Simulation summary

According to DFT (r2SCAN), ZrVAs [I4/mmm] has a V/N of 16.8 A^3/atom. At the DFT-PBEsol level, Cd1 S2 Zn1 [No. 160] shows a V/N of 21.9 A^3/atom. According to r²SCAN+rVV10, Ba3P14 [Pm] has a V/N of 26.6 A^3/atom. Experimentally, Ba3P14 (P21/c) has a volume of 24.94 Å³/atom (diffraction). According to PBE+D3(BJ), Sb2 Se2 Te1 [No. 166] has a V/N of 27.9 A^3/atom. Measurements on Sb2 Se2 Te1 (R3m) find a volume of 28.79 Å³/atom (diffraction). According to PET-MAD-S 1.6+D3(BJ) (machine-learned potential), wurtzite ZnS [No. 186] (P = 8 GPa) has a V/N of 17.7 A^3/atom. Experiment gives ZnS (P63mc) at ambient pressure a volume of 19.81 Å³/atom (diffraction). At the r²SCAN+U level, Br4 Cu1 Fe1 [No. 112] shows a V/N of 29.4 A^3/atom. According to DFT-PBEsol, Ga1 Sb1 has a V/N of 28.5 A^3/atom. According to DFT (r2SCAN), Sm3Pd3Sb4 [I-43d] has a V/N of 23.9 A^3/atom. According to SevenNet-0 (machine-learned potential), beta-brass (CuZn) [No. 221] (+2% (111) biaxial strain) has a V/N of 13.2 A^3/atom. In the lab, unstrained CuZn (Pm-3m) shows a volume of 12.77 Å³/atom (diffraction). According to DFT (r2SCAN), AcAu2 [C2/m] (no spin) has a V/N of 27.0 A^3/atom. According to vdW-DF-cx, F4 Li2 Pd1 [No. 2] has a V/N of 13.2 A^3/atom. At the DFT (r2SCAN) level, Tl2ZnI4 [P21] shows a V/N of 41.0 A^3/atom. Experiment gives it a volume of 38.66 Å³/atom (diffraction). According to r²SCAN+rVV10, Ca2 Pb1 [No. 62] has a V/N of 32.0 A^3/atom. At the DFT-PBE level, ZrCl3 [P63/mcm] shows a V/N of 34.4 A^3/atom. In the lab, ZrCl3 (C2/m) shows a volume of 40.84 Å³/atom (diffraction). According to DFT (r2SCAN), C1 F2 Sm2 [No. 164] has a V/N of 15.9 A^3/atom. According to r²SCAN+rVV10, I2 Mn1 [No. 122] has a V/N of 38.2 A^3/atom. At the r²SCANh level, BZT (Ba3ZnTa2O9) shows a V/N of 13.7 A^3/atom. At the DFT (r2SCAN) level, As1 Ta3 Te3 [No. 176] shows a V/N of 23.9 A^3/atom. According to DFT (r2SCAN), C15 LaIr2 has a V/N of 19.0 A^3/atom. Measurements on it find a volume of 18.92 Å³/atom (diffraction). At the r²SCAN+D4 level, As2 O3 [No. 9] shows a V/N of 16.1 A^3/atom. Experimentally, As2 O3 (P21/c) has a volume of 15.74 Å³/atom (diffraction). At the EAM (force field) level, Ag1 Al2 Cu1 [No. 156] (remark: doubtful: it relaxed to a cell whose proportions differ from the given one's by over 8%) shows a V/N of 15.7 A^3/atom. According to DFT (r2SCAN), Li4ScSbO6 [C2] has a V/N of 9.7 A^3/atom. At the PET-OMat-S (machine-learned potential) level, Ge1 S1 Se1 Sn1 [No. 160] (+3% (0001) biaxial strain) shows a V/N of 25.1 A^3/atom. At the DFT (r2SCAN) level, Cu1 K1 Se3 Th1 [No. 63] shows a V/N of 27.9 A^3/atom. At the PET-OMAD-S (machine-learned potential) level, Mg1 Na1 Sb1 [No. 129] shows a V/N of 27.0 A^3/atom. When it is measured, the volume is 27.57 Å³/atom (diffraction). According to DFT (r2SCAN), Pb1 Yb1 Zn1 [No. 186] has a V/N of 24.1 A^3/atom. At the DFT-PBEsol level, K4 P2 Zn1 [No. 166] shows a V/N of 33.3 A^3/atom. As measured, it has a volume of 34.53 Å³/atom (diffraction). According to DFT-PBEsol, S1 Se1 Y1 [No. 129] has a V/N of 20.5 A^3/atom. According to DFT-PBEsol, fluorite-type HgF2 has a V/N of 14.2 A^3/atom. When HgF2 (Fm-3m) is measured, the volume is 14.17 Å³/atom (diffraction). At the PET-OMAD-S (machine-learned potential) level, NaN3 [R-3m] (at 10 GPa) shows a V/N of 11.3 A^3/atom. At the r²SCAN+rVV10 level, I1 Ir1 La1 [No. 194] shows a V/N of 31.8 A^3/atom. At the DFT (r2SCAN) level, Pt1 Se7 Ta2 [No. 12] shows a V/N of 23.7 A^3/atom.